First-principles data

KAlH4P4O14 in P-1; r2SCAN+rVV10 (remark: without LO-TO splitting); top optical phonon 2948 cm⁻¹
tetragonal YSc2As3 in I4/mmm; r2SCAN (remark: without LO-TO splitting); top optical phonon 229 cm⁻¹
hcp elemental potassium in P63/mmc; r2SCAN (remark: without LO-TO splitting); top optical phonon 77 cm⁻¹
cubic aluminium orthovanadate (AlVO4) in F-43m; r2SCAN+D3(BJ)-ATM (remark: without LO-TO splitting); top optical phonon 1059 cm⁻¹
cubic LaRhSi in P213; r2SCAN (remark: without LO-TO splitting); top optical phonon 384 cm⁻¹
tetragonal MgTi2Cu3 in P4/mmm; HSE06 (remark: without LO-TO splitting); top optical phonon 247 cm⁻¹
hexagonal RbYS2 in P63/mmc; HSE06 (remark: without LO-TO splitting); top optical phonon 315 cm⁻¹
NaO2 in Pnnm; r2SCAN (remark: without LO-TO splitting); top optical phonon 1232 cm⁻¹ [experiment: highest zone-centre phonon 1161 cm⁻¹ (Raman)]
orthorhombic Ga2BP3 in Cmc21, +1.5% strain along [010], no Poisson relaxation; PBEsol (remark: without LO-TO splitting); top optical phonon 686 cm⁻¹
hexagonal CaNi3Al2 in P6/mmm, external pressure of 4 GPa; PBEsol (remark: without LO-TO splitting); top optical phonon 417 cm⁻¹
B1 lead monosulfide; r2SCAN0 (remark: negative for an imaginary frequency, though too near zero to be told from a real one; without LO-TO splitting); top optical phonon -13 cm⁻¹ [experiment: highest zone-centre phonon 65.04 cm⁻¹ (300 K, zone-centre TO phonon)]
trigonal KPtIO6 in P312; r2SCAN (remark: without LO-TO splitting); top optical phonon 669 cm⁻¹
Ho(C2O4)F·4H2O in C2/c; r2SCAN+rVV10 (remark: has imaginary modes; without LO-TO splitting); top optical phonon 3662 cm⁻¹
tetragonal YAuNiGe2 in I-4m2; PET-OMat-S (machine-learned potential) (remark: without LO-TO splitting); top optical phonon 262 cm⁻¹
tetragonal Rb2CdF2Cl2 in I4/mmm, external pressure of 6 GPa; PBEsol (remark: without LO-TO splitting); top optical phonon 425 cm⁻¹
monoclinic Ba5Te3SSe in Cm, +3.6% shear deformation between [001] and [010]; r2SCAN (remark: without LO-TO splitting); top optical phonon 175 cm⁻¹
V4Pd in Fmmm; SevenNet-l3i5 (machine-learned potential) (remark: without LO-TO splitting); top optical phonon 293 cm⁻¹
OsTlOCl4 in C2/m; rVV10 (remark: without LO-TO splitting); top optical phonon 734 cm⁻¹
cubic Ba2NiTeO6 in Fm-3m; r2SCAN (remark: not the ground state; without LO-TO splitting); top optical phonon 703 cm⁻¹ [experiment: Ba2NiTeO6 (R-3m): highest zone-centre phonon 752 cm⁻¹ (polycrystal, 300 K, Raman)]
tetragonal MgHgSe2 in P-4m2, biaxial ε∥ = +3.6%, (001) plane; PET-OMat-S (machine-learned potential) (remark: without LO-TO splitting); top optical phonon 258 cm⁻¹
tetragonal Nb3Sc2Zn in P4/mmm; PBEsol (remark: without LO-TO splitting); top optical phonon 218 cm⁻¹
orthorhombic CsLiCu2Br4 in I222, uniaxial strain ε = +0.5% along [100]; PBEsol (remark: without LO-TO splitting); top optical phonon 312 cm⁻¹
orthorhombic Ca3Ga4O9 in Cmm2; r2SCAN0 (remark: without LO-TO splitting); top optical phonon 819 cm⁻¹
gallium(III) antimonide (GaSb), external pressure of 1.5 GPa; PBEsol (remark: without LO-TO splitting); top optical phonon 230 cm⁻¹ [experiment: GaSb (F-43m): highest zone-centre phonon 226 cm⁻¹ (by Raman scattering, on a bulk sample)]
orthorhombic dicobalt carbide (Co2C) in Pnnm, biaxial ε∥ = -0.75%, (001) plane; PBEsol (remark: without LO-TO splitting); top optical phonon 716 cm⁻¹
rhombohedral MnHfF6 in R-3; r2SCAN+U (remark: without LO-TO splitting); top optical phonon 642 cm⁻¹
filled skutterudite ThOs4As12; r2SCAN (remark: without LO-TO splitting); top optical phonon 283 cm⁻¹
Bi2WO6 in C2/m; r2SCAN (remark: has imaginary modes; without LO-TO splitting); top optical phonon 891 cm⁻¹ [experiment: Bi2WO6 (orthorhombic Aurivillius, Pca21): highest zone-centre phonon 816 cm⁻¹ (powder, 300 K, Raman)]
orthorhombic Pd3B2 in Imma; MACE-MPA-0 (machine-learned potential) (remark: without LO-TO splitting); top optical phonon 560 cm⁻¹
rhombohedral Sc2SiGeS6 in R3, at the lattice parameters of Sc2SiGeSe6; r2SCAN+D3(BJ) (remark: without LO-TO splitting); top optical phonon 489 cm⁻¹
orthorhombic dicobalt nitride (Co2N) in Pnnm; r2SCAN (remark: without LO-TO splitting); top optical phonon 580 cm⁻¹
rhombohedral Pb6SnSSe6 in R3m; PBEsol (remark: without LO-TO splitting); top optical phonon 206 cm⁻¹